Ge4SSe3 (Cmmm) | DFT (r2SCAN) | theoretical band gap: 0.00 eV; vs measured: GeS0.25Se0.75 (alloy, Pnma): band gap 1.27 eV (nanostructure, diffuse reflectance)
BaYAuSeS2 (Cmcm) | hybrid DFT (HSE06) | theoretical band gap: 2.30 eV
YScO2S (P4mm) | DSH | theoretical band gap: 5.24 eV
LuCuO3 (Pnma) | hybrid DFT (HSE06) | theoretical band gap: 1.70 eV
Ga4Se3S (Pmc21), sheet, 1 layer | HISS+SOC | theoretical band gap: 3.26 eV
scandium zirconate (Sc4Zr3O12) (R-3) | hybrid DFT (HSE06) | theoretical band gap: 5.61 eV
SrCa3Ge2 (Pmc21) | hybrid DFT (HSE06) | theoretical band gap: 0.84 eV
MnFe3(0001) surface (P6_3/mmc), 7.8 Å film | TM | theoretical band gap: 0.00 eV
Ac2N2Te (C2/c) | hybrid DFT (HSE06) | theoretical band gap: 1.33 eV
SrSeO4 (I41/amd) | hybrid DFT (HSE06) | theoretical band gap: 5.86 eV
NiCoGeO4 (P4122) | hybrid DFT (HSE06) | theoretical band gap: 3.53 eV
MoCu5 (Cmmm), on the lattice of MoNi5 | DFT-LDA | theoretical band gap: 0.00 eV